Calculations on Ti₂O₇C₂ (C2/m) with r2SCAN+D4 yield a ρ of 1.97 g/cm^3 and an E_hull (compound itself excluded from the hull) of 176 meV atom⁻¹.
Calculations on HfB₂O₅ (P2₁/c) with PBE0 yield a calculated bandgap of 7.06 eV.
Calculations on 2H delafossite AlAgO₂ (8 GPa) with DFT-PBEsol yield a wavenumber of the lowest-lying optical phonon at the Brillouin zone centre (negative if imaginary) of 40.84 1/cm, a mean κ_lat (T = 300 K) of 59.42 W/mK, a κ_lat ⊥ c at 300 K of 65.48 W/mK, a c-axis component of the lattice thermal conductivity tensor at 300 K of 47.30 W/mK and an average lattice thermal conductivity of the isotopically pure crystal at 300 K of 60.22 W/mK.
With r2SCAN+rVV10, we obtain for InKCl₂ (Cmcm) a heat of formation of -1.62 eV atom⁻¹.
With DFT-PBEsol, we obtain for Mo3Cu (Pm-3m) (remark: without LO-TO splitting) a maximum zone-center phonon frequency (no LO-TO splitting) of 257 1/cm.
Measurements on unstrained TiSr2O4 (I4/mmm) find a volume of 13.58 Å³/atom (diffraction). Calculations on Ruddlesden-Popper TiSr₂O₄ (I4/mmm) (biaxially strained by -2% in the (001) plane) with DFT-PBEsol yield an atomic volume of 13.1 Å³ per atom.
Calculations on LiPdCu6 (I4/mmm) with DFT-r2SCAN yield a ρ of 8.62 g/cm^3, an E_coh of 3.72 eV atom⁻¹ and a DOS at EF of 0.287 per eV per atom.
Experiment gives Ag (Fm-3m) a volume of 17.06 Å³/atom (diffraction). With optB86b-vdW, we obtain for fcc Ag an atomic volume of 17.1 Å³ per atom.
With DFT-r2SCAN, we obtain for CuSm₂CsSe₄ (Cmcm) (remark: 4f moments left out) a net magnetic moment μ of 0.00 μ_B/atom.
Calculations on TcWNa₂O₆ (R3) with r2SCAN+rVV10 yield a net magnetic moment μ of 0.00 μ_B/atom.
Calculations on Ni₂B (I4/mcm) with DFT-PBEsol yield a c33 of 403.6 GPa, a c44 of 97.60 GPa, a VRH Poisson's ratio of 0.322, a longitudinal sound velocity vl (polycrystalline) of 7.160 km s⁻¹, a vt (polycrystal) of 3.670 km s⁻¹ and a Debye temperature (elastic) of 599.9 K.
With DFT-PBE, we obtain for half-Heusler NiYSb a K0 of 91 GPa.
Experimentally, PdFe (alloy, Fm-3m) has a saturation moment per atom of 1.685 μB (magnetic induction). Calculations on PdFe (R-3m) with DFT-PBEsol yield a net magnetic moment μ of 1.57 μ_B/atom.
With HSE06+D3, we obtain for Rb₂Ca₂Mg₃C₆O₁₈ (R-3) a net magnetic moment μ of 0.00 μ_B/atom.
Calculations on AlZn₂LiSe₄ (I-4) with a fit to the RPA's screening (on r2SCAN's bands) yield an inverse screening length of 1.19 Å⁻¹.
With VASP (PBEsol), we obtain for aluminum-doped GeO₂ with a dopant concentration of 10^15.2 cm⁻³, annealed at 750 °C after growth at 950 °C, an anion share of 1 and a hydrogen partial pressure of 10^−1 bar (remark: hydrogen from H2 or its compound with the anion, whichever gives it the lower chemical potential; an upper limit) a log10 of the compensating charge concentration in cm⁻³ of 12.
Calculations on Ge₂C (I4₁/amd) with PET-OMAD-S (machine-learned potential) yield a c44 of 86.79 GPa, a VRH Poisson's ratio of 0.278 and an empirically estimated Vickers hardness of 9.385 GPa.
Calculations on TiSiB (Pnma) with DFT-r2SCAN yield a ρ of 4.47 g/cm^3, an E_hull (compound itself excluded from the hull) of 403 meV atom⁻¹, an E_coh of 5.61 eV atom⁻¹ and a DOS at EF of 0.44 per eV per atom.
Calculations on LuFe4Al8 (I4/mmm) with PBEsol+DMFT at 600 K with a fixed double counting yield a DMFT magnetic-ion character of the band-edge states (lesser of the two edge values, 0 if there is no gap or a broad band defines it) of 0.0 %.
Calculations on V₃TiHf₂ (P6₃/mmc) with DFT-PBE yield a net magnetic moment μ of 0.00 μ_B/atom.
Calculations on Ru₂AcSi₂ (I4/mmm) with DFT-r2SCAN yield a net magnetic moment μ of 0.00 μ_B/atom.
With r2SCAN with independent particles and HSE06's gap, where absorption reaches 1 per μm, we obtain for ZnS2O7 (P21) (gap: HSE06, wavelength: 589, thickness: 500) (remark: 0.94 eV above the gap) an absorption onset (α = 1 μm⁻¹) of 7.97 eV.
Calculations on AgAl (P3m1) (on the lattice of AgIn) with DFT-PBE (remark: doubtful) yield a density of states within about 0.2 eV of the Fermi energy of 0.376 states/eV per atom and an avg. Fermi velocity vF of 8.852 10⁵ m/s.
With PET-OMAD-S (machine-learned potential), we obtain for TlRbO₂ (R-3m) a c44 of 29.36 GPa, a VRH Poisson's ratio of 0.335, a longitudinal sound velocity vl (polycrystalline) of 3.820 km s⁻¹, a vt (polycrystal) of 1.902 km s⁻¹ and a Debye temperature (elastic) of 249.0 K.